First-principles data

According to r²SCAN, HfPd2Zn in P4/mmm has a ρ × λ (worst axis) of 11.7 ×10⁻¹⁶ Ω m². According to r2SCAN+U, FeIrO5 in P-1 has a zz component of the Fe electric-field-gradient tensor in its principal axis system of 4.84 ×10²¹ V/m² and a Fe-site field-gradient asymmetry parameter of 0.40. At the GGA-PBEsol level, Ir2TiGa in Fm-3m shows a mean atomic volume of 14.3 Å^3/atom. Experiment gives PdS (P42/m) a volume of 17.08 Å³/atom (diffraction). At the PET-OMat (a learned potential that was trained on PBE), at its own relaxed structure and not DFT's level, tetragonal palladium sulfide shows a mean atomic volume of 17.7 Å^3/atom. According to r²SCAN, Sr2NiIr3Si4 in P-4m2 has a total spin moment (SOC included) of 0.14 μB per formula unit. According to HSE06 + SOC, electron carriers in Rb2PtC2 in P-3m1 has a Seebeck coefficient α for a doping density of 1e+18/cm³ at 900 K of -641 μV K⁻¹, a Seebeck coefficient α for a doping density of 1e+19/cm³ at 900 K of -444 μV K⁻¹, a Seebeck coefficient α for a doping density of 1e+20/cm³ at 900 K of -252 μV K⁻¹ and a Seebeck coefficient α for a doping density of 1e+21/cm³ at 900 K of -88 μV K⁻¹. According to r²SCAN, Ti5Sn3 in P63/mcm has an optical absorption per unit volume of a small spherical particle in water between 400 and 700 nm of 17 μm²/μm³ and an optical absorption per unit volume of a small spherical particle in water between 700 and 1350 nm of 4.4 μm²/μm³. According to r2SCAN+rVV10, NaBa4P3O in I4/mcm has a zz component of the Na electric-field-gradient tensor in its principal axis system of 1.12 ×10²¹ V/m², a Na-site field-gradient asymmetry parameter of 0.00, a magnitude of the Na quadrupole coupling constant of 2.82 MHz, a highest nuclear quadrupole resonance frequency of sodium of 1.41 MHz, a zz component of the Ba electric-field-gradient tensor in its principal axis system of 8.42 ×10²¹ V/m² and a Ba-site field-gradient asymmetry parameter of 0.88. According to r²SCAN, MnPd5Sn in P4/mmm has a μ_Mn of 4.20 μB. As measured, HgS (P3221) has a band gap of 2.0 eV. According to DD-r2SCANH, cinnabar (mercury sulfide) in P3221 has a theoretical Eg of 2.72 eV. According to r2SCAN+D3(BJ), a two-dimensional crystal of NbSn2PtS8 in P2/m (thickness 1 layer) (remark: doubtful) has a work function φ of 5.70 eV. According to GGA-PBEsol, HfPtAgCu in I-4m2 has a ρ(300 K) of 30.1 μΩ·cm. At the r2SCAN + SOC level, electrons in TlCl2 in I41/a shows a Seebeck coefficient α for a doping density of 1e+18/cm³ at 300 K of -643 μV K⁻¹, a Seebeck coefficient α for a doping density of 1e+19/cm³ at 300 K of -445 μV K⁻¹, a Seebeck coefficient α for a doping density of 1e+20/cm³ at 300 K of -252 μV K⁻¹ and a Seebeck coefficient α for a doping density of 1e+21/cm³ at 300 K of -86 μV K⁻¹. According to HSE, Cr4O(PO4)2 in P21/c has a highest Cr on-site moment magnitude within atom-centered spheres of 3.14 μB. According to r2SCAN+rVV10, Cs2AgCl2F2 in Cmce has an effective valence band density of states (300 K) of 5.6e+20 cm⁻³, an energy separation to the next valence band of the same spin of 0.00 eV and a ΔE to VB top of opposite spin of 0.91 eV. According to r2SCAN+rVV10, Ba6Ge2NF in P21/c has a mean Bader effective charge QB of Ba of 1.17 e, a mean Bader effective charge QB of Ge of -2.15 e, a mean Bader effective charge QB of N of -1.85 e and a mean Bader effective charge QB of F of -0.90 e. According to r2SCAN+rVV10, La2MgS4 in Pnma (at 300 K) has a lattice thermal conductivity along the a axis within a single 100 nm grain of 1.1 W/m·K, a phonon thermal conductivity in the b direction inside one 100 nm grain of 2.1 W/m·K and a c-axis lattice thermal conductivity of a single 100 nm grain of 1.6 W/m·K. At the r²SCAN level, Pd2AgGe4 in R-3m shows an occupation n_4p per Ge atom of 2.6 and a centre of gravity of the occupied Ge 4p states with respect to the Fermi energy of -3.48 eV. According to r²SCAN, ZnPbSeTe in P3m1 has an E_form of -0.47 eV atom⁻¹. At the r²SCAN level, ErMo6Se8 in R-3 shows an occupation n_5d per Er atom of 1.7, an occupation n_4d per Mo atom of 5.2, a centre of gravity of the occupied Mo 4d states with respect to the Fermi energy of -2.47 eV, an occupation n_4p per Se atom of 4.4 and a centre of gravity of the occupied Se 4p states with respect to the Fermi energy of -3.59 eV. At the r²SCAN level, Ni4IrB3 (001) in I4/mcm (treated as non-magnetic) (remark: perhaps lowered by a distortion) shows a specific surface energy of 1.82 J/m2. At the r²SCAN level, RbFeHfS3 in P-1 shows an electron effective mass along a of 0.61 m0, a conduction-band effective mass at 6° to the b direction of 3.0 m0 and an electron mass 6° off the ab-plane normal of 18 m0. At the r2SCAN+rVV10 level, BaPbSO6 in P312 shows an effective mass of electrons of 0.47 m0. At the r2SCAN+rVV10 level, amorphous SiO2-MgO (molar ratio 64:36) (remark: a learned potential made the glass; this method failed its lab check; its conductivities tend to be low) shows a thermal conductivity at 600 K from Allen-Feldman theory of 1.16 W/m·K. At the r²SCAN level, TaNi3Zn2 in P4/mmm shows a dNN(Ni–Zn) of 2.48 Å and a dNN(Ta–Ni) of 2.67 Å. According to PET-MAD-S 1.6 (machine-learned potential), Cd5Cu in P4/mmm has a lowest zone-centre optic mode frequency (negative when imaginary) of 24.10 cm⁻¹. According to isotropic Eliashberg theory in r2SCAN, Zr2Nb4In in Cmmm has a Tc (isotropic Migdal–Eliashberg) of 16.2 K. According to r²SCAN, Ca2InAlS5 in Cmc21 (remark: signs depend on the cell's orientation) has an electro-optical coefficient r23 of 2.60 pm/V, an electro-optical coefficient r13 of 1.31 pm/V, an electro-optical coefficient r33 of 1.08 pm/V, an electro-optical coefficient r51 of 0.26 pm/V and an electro-optical coefficient r42 of -0.05 pm/V. According to r²SCAN, Sc6PdSb2 in P-62m has an ε2^inter(0.5 eV) of 38, an ε2^inter(0.75 eV) of 33, an ε2^inter(1 eV) of 29, an ε2^inter(1.25 eV) of 28, an ε2^inter(1.5 eV) of 20 and an ε2^inter(2 eV) of 11. According to HSE, Ga2SiSe in I-42d has a theoretical direct band gap of 1.776 eV. At the HSEsol level, hexagonal MnCoGe in P63/mmc shows a lowest zone-centre optic mode frequency (negative when imaginary) of -28.77 cm⁻¹. At the r2SCAN+rVV10 shifted to the HSE06 gap level, NaNbOBr4 in C2 shows a refractive index extrapolated to infinite wavelength of 2.18, an ε_inf of 4.75, a refractive index at 589 nm of 2.39, a birefringence Δn at long wavelengths of 0.273, a 589 nm birefringence of 0.458 and a direct-transition absorption onset at α = 1 × 10⁴ cm⁻¹ of 2.67 eV.